Crystal	Space group	Case	expt.	Functional	Remark	Result
TaWB (tantalum tungsten boride)	Cmcm, No. 63	-	-	DFT (r2SCAN)	-	calculated density 16.22 g cm⁻³; decomposition energy ΔEd (compound minus competing phases) 21 meV/atom; atomisation energy per atom 7.96 eV/atom; Fermi-level density of states 0.29 per eV per atom
non-crystalline As–Sb–Se (10 at.% As, 9 at.% Sb and 81 at.% Se)	-	-	-	a learned potential	the network and its density may be an artifact of the potential	mass density (ρ) 4.419 g cm⁻³; atomic number density 32.287 atoms/nm³
Mn₂CoB₂ (manganese cobalt boride)	Cmmm, No. 65	-	-	DFT (r2SCAN)	-	calculated density 6.89 g cm⁻³; decomposition energy ΔEd (compound minus competing phases) 39 meV/atom; atomisation energy per atom 5.09 eV/atom; Fermi-level density of states 0.34 per eV per atom
BaAc₅Sb₂TeS₃	P4/mmm, No. 123	ISPIN = 1	-	r2SCAN+rVV10	-	calculated density 7.08 g cm⁻³; atomisation energy per atom 5.16 eV/atom; Fermi-level density of states 0.371 per eV per atom
InGaAlP3	P3m1	-	-	DFT (r2SCAN)	-	calculated density 3.816 g cm⁻³; mean nearest-neighbor separation 2.388 Å; unit cell dimension a 3.964 Å; lattice parameter c 9.734 Å; ⟨d⟩ from the P site to its 4 NNs 2.431 Å
ordered Ba₀.₅Sr₀.₅	Cmmm, No. 65	-	-	DFT (r2SCAN)	-	calculated density 3.03 g cm⁻³; decomposition energy ΔEd (compound minus competing phases) 3 meV/atom; atomisation energy per atom 1.93 eV/atom; Fermi-level density of states 0.67 per eV per atom
Li-Cu compound Li₇Cu	Cmmm, No. 65	-	-	DFT-PBEsol	-	calculated density 1.325 g cm⁻³; mean nearest-neighbor separation 2.715 Å; unit cell dimension a 7.704 Å; b 12.55 Å; lattice parameter c 2.906 Å; ⟨d⟩ from the Li site to its 12 NNs 2.953 Å
Fe₂Ti₂O₇ (iron titanium oxide)	Cc, No. 9	-	-	r2SCAN+U	-	calculated density 4.68 g cm⁻³; decomposition energy ΔEd (compound minus competing phases) 64 meV/atom
amorphous Si62Y38 oxynitride with 5% N	-	-	-	a learned potential	-	mass density (ρ) 3.478 g cm⁻³; atomic number density 73.066 atoms/nm³; average coordination number of the cations 4.982
amorphous Ge31Sb22Se47	-	-	-	r2SCAN+rVV10	a learned potential made the glass	mass density (ρ) 5.06 g cm⁻³
ordered W₀.₅Mo₀.₅O₂	P-1, No. 2	-	-	DFT (r2SCAN)	-	calculated density 8.59 g cm⁻³; decomposition energy ΔEd (compound minus competing phases) -13 meV/atom; atomisation energy per atom 6.28 eV/atom; Fermi-level density of states 0.18 per eV per atom
HoTiO₃Cl	C2/m, No. 12	-	-	r2SCAN+rVV10	-	calculated density 5.67 g cm⁻³; decomposition energy ΔEd (compound minus competing phases) 56 meV/atom
CuMg₂AlSe₄ (copper magnesium aluminum selenide)	Pmn2₁, No. 31	-	-	DFT (r2SCAN)	-	calculated density 3.95 g cm⁻³; decomposition energy ΔEd (compound minus competing phases) 17 meV/atom; atomisation energy per atom 3.72 eV/atom
Nb-Fe compound Nb₅Fe	P4/mmm, No. 123	-	-	DFT (r2SCAN)	-	calculated density 8.50 g cm⁻³
Mg₉FeO₁₀(OH)₂	P3m1, No. 156	-	-	r2SCAN+rVV10	-	calculated density 3.53 g cm⁻³; decomposition energy ΔEd (compound minus competing phases) 45 meV/atom; atomisation energy per atom 5.06 eV/atom
Pb₂Sb₂Te₃	R-3m, No. 166	-	-	rev-vdW-DF2	-	calculated density 6.58 g cm⁻³; decomposition energy ΔEd (compound minus competing phases) 151 meV/atom; Fermi-level density of states 0.05 per eV per atom
W₄Co₄B₃C	Pm, No. 6	-	-	DFT (r2SCAN)	-	calculated density 14.08 g cm⁻³; decomposition energy ΔEd (compound minus competing phases) 101 meV/atom; atomisation energy per atom 6.62 eV/atom; Fermi-level density of states 0.50 per eV per atom
non-crystalline Ge–Se–S (37 at.% Ge, 13 at.% Se and 50 at.% S)	-	-	-	r2SCAN+rVV10	a learned potential made the glass	mass density (ρ) 3.290 g cm⁻³; E 21.985 GPa; mean coordination number 2.703; bond length averaged over all bonds 2.277 Å; ΔEf -0.255 eV/atom
NbMn2	P63/mmc	-	-	DFT (r2SCAN)	-	calculated density 7.65 g cm⁻³; decomposition energy ΔEd (compound minus competing phases) -38 meV/atom; atomisation energy per atom 4.35 eV/atom; Fermi-level density of states 0.78 per eV per atom
Ca₃Co₄Si₄ (calcium cobalt silicide)	I-43m, No. 217	-	-	DFT (r2SCAN)	-	calculated density 4.37 g cm⁻³; decomposition energy ΔEd (compound minus competing phases) 8 meV/atom; atomisation energy per atom 4.49 eV/atom; Fermi-level density of states 0.64 per eV per atom
Li3LuP2	P-3m1	-	-	DFT (r2SCAN)	-	calculated density 4.62 g cm⁻³; decomposition energy ΔEd (compound minus competing phases) 7 meV/atom; atomisation energy per atom 3.76 eV/atom
Li2NbVS4	Pmma	-	-	r2SCAN+rVV10	-	calculated density 3.90 g cm⁻³; decomposition energy ΔEd (compound minus competing phases) 24 meV/atom; atomisation energy per atom 4.84 eV/atom
Cs₁₆W₇O₂₉ (cesium tungsten oxide)	P1, No. 1	-	-	DFT (r2SCAN)	-	calculated density 4.92 g cm⁻³; decomposition energy ΔEd (compound minus competing phases) 21 meV/atom; atomisation energy per atom 5.17 eV/atom
amorphous Ge26Si5Se69	-	-	-	r2SCAN+rVV10	a learned potential made the glass	mass density (ρ) 4.00 g cm⁻³
BaTaH₇ (barium tantalum hydride)	P2₁, No. 4	-	-	DFT (r2SCAN)	-	calculated density 5.60 g cm⁻³
Fe₂OF₄	P2₁/c, No. 14	-	-	r2SCAN+U	-	calculated density 4.08 g cm⁻³; decomposition energy ΔEd (compound minus competing phases) 36 meV/atom
ZrW₄O₁₂ (zirconium tungsten oxide)	I4/mmm, No. 139	-	-	r2SCAN+rVV10	-	calculated density 8.08 g cm⁻³; decomposition energy ΔEd (compound minus competing phases) 120 meV/atom; atomisation energy per atom 6.76 eV/atom; Fermi-level density of states 0.25 per eV per atom
Ba₃Mn₄Zn₄As₄Te₅	I-4m2, No. 119	-	-	r2SCAN+rVV10	-	calculated density 5.55 g cm⁻³; decomposition energy ΔEd (compound minus competing phases) 79 meV/atom; atomisation energy per atom 3.45 eV/atom; Fermi-level density of states 0.09 per eV per atom
La₃SnSi (lanthanum tin silicide)	I4/mcm, No. 140	-	-	r2SCAN+rVV10	-	calculated density 6.21 g cm⁻³; decomposition energy ΔEd (compound minus competing phases) 51 meV/atom; atomisation energy per atom 4.96 eV/atom; Fermi-level density of states 0.64 per eV per atom
NaAcS₂ (sodium actinium sulfide)	R-3m, No. 166	-	-	DFT (r2SCAN)	-	calculated density 4.75 g cm⁻³; decomposition energy ΔEd (compound minus competing phases) 8 meV/atom; atomisation energy per atom 4.73 eV/atom
Ba₂IrO₄ (barium iridium oxide)	I4/mmm, No. 139	-	a = 4.03, c = 13.333 Å (K2NiF4-type layered perovskite, tetragonal)	DFT (r2SCAN)	-	calculated density 8.207 g cm⁻³; mean nearest-neighbor separation 2.214 Å; unit cell dimension a 4.011 Å; lattice parameter c 13.36 Å; ⟨d⟩ from the Ba site to its 9 NNs 2.799 Å
WTe₂ (tungsten(IV) telluride)	Pmn2₁, No. 31	-	density = 9.4 g/cm³	r2SCAN+rVV10	-	calculated density 9.23 g cm⁻³; decomposition energy ΔEd (compound minus competing phases) -72 meV/atom; atomisation energy per atom 4.58 eV/atom; Fermi-level density of states 0.13 per eV per atom